Simulation summary

TlMnScSe3 (space group R3m) / r²SCAN / maximum magnetic moment on an individual atom 4.22 μ_B / volume magnetization μ_0M 0.00 T / energy by which FM order is favored over the best competing order -101 meV per magnetic atom
LiTiRhSn (space group F-43m) / HSE06 / calculated minimum direct band gap 2.08 eV
Ti2NbN3 (space group I4/mmm), (001) surface, 12.8 Å film / r²SCAN / D(E) averaged from about 0.2 eV below to about 0.2 eV above E_F 0.457 states/eV per atom
MgV2F6 (space group P21) / r²SCAN+U / average volume per atom 12 Å3/atom
BaCaZr2O6 (space group P4/mmm) / HSE06@PBE / calculated minimum direct band gap 5.465 eV
AuOBr (space group P21/c) / r²SCAN+rVV10 / E_f -0.1 eV/atom
PbPtSeTe (space group R3m) / PET-OMAD-S (machine-learned potential) / bulk modulus B_0 62 GPa
B3 BeSe, at 12 GPa / HSE06+D3(BJ) / calculated minimum direct band gap 6.013 eV; vs experiment: BeSe (zincblende, F-43m) at ambient pressure: smallest direct gap = 5.5 eV (direct gap at zone centre)
PdSiGe (space group I-4m2) / PBEsol / orientationally averaged ρλ figure of merit 8.130 10⁻¹⁶ Ω m² / ab-plane ρ × λ 8.507 10⁻¹⁶ Ω m² / ρλ along the c-axis 7.469 10⁻¹⁶ Ω m² / polycrystalline Poisson's ratio ν (Hill average) 0.455 / polycrystalline longitudinal sound velocity 4.314 km/s / transverse acoustic velocity v_T in polycrystalline form 1.235 km/s
PtNiSi2 (space group Pmn21), (100) surface, 7.0 Å film / WC (remark: doubtful: it includes the strain energy of another functional's geometry) / E_surf 1.8 J/m2
CaZnGeO4 (space group I-4) / HSE06 / calculated energy band gap 4.6 eV
Sr2O(CO3) (space group Amm2) / HSE06 / calculated minimum direct band gap 3.81 eV
Al3AsSb2 (space group P3m1) / PBEsol / unit-cell edge length a 4.248 Å / cell parameter along the c axis 10.42 Å / theoretical density 4.073 g/cc / nearest-neighbor distance averaged over all atoms 2.564 Å / shortest bond length from Al to its first coordination sphere 2.468 Å / distance from Al to its farthest first-shell neighbor 2.666 Å
layered LiCoO2, -1.5% biaxial strain in the (0001) plane / PBEsol / frequency of the lowest Γ-point optical mode (negative values denote imaginary frequencies) 260.5 cm-1 / lattice thermal conductivity at room temperature, averaged over x, y and z 34.31 W/(m·K) / κ_ph(300 K) perpendicular to the c axis 46.90 W/(m·K) / lattice thermal conductivity parallel to c (300 K) 9.120 W/(m·K) / lattice thermal conductivity (κ_xx + κ_yy + κ_zz)/3 at room temperature with one isotope per element 35.07 W/(m·K); vs experiment: unstrained LiCoO2 (R-3m): thermal conductivity = 4 W/(m K) (polycrystal, 280 K, steady-state)
BaFeNiAs2 (space group I-4m2), double counting: fixed, kelvin: 600 / PBEsol+DMFT at 600 K with a fixed double counting, paramagnetic / PM-state E_gap (DMFT) 0.0 eV / effective mass enhancement from dynamical mean-field theory 2.7 / γ per formula unit (DMFT) 43.3 mJ/(mol K²) / largest long-time local moment (z component, paramagnetic DMFT) 1.5 μ_B / largest unscreened (instantaneous) local moment along one axis within DMFT 2.20 μ_B
Na6Mn5Te8 (space group Cm) / r²SCAN / theoretical density 4.17 g/cc / energy above the convex hull of competing phases 30 meV per atom / atomisation energy per atom 3.00 eV/atom